WO3 [P4/nmm], compare: elements | DFT-LDA | volume in the local-density approximation: 13.55 Å³ per atom | LDA formation energy: -2.456 eV/atom; vs measured: volume 13.83 Å³/atom (diffraction); WO3 (P21/c): formation enthalpy -2.1839 eV/atom (298 K, yellow form)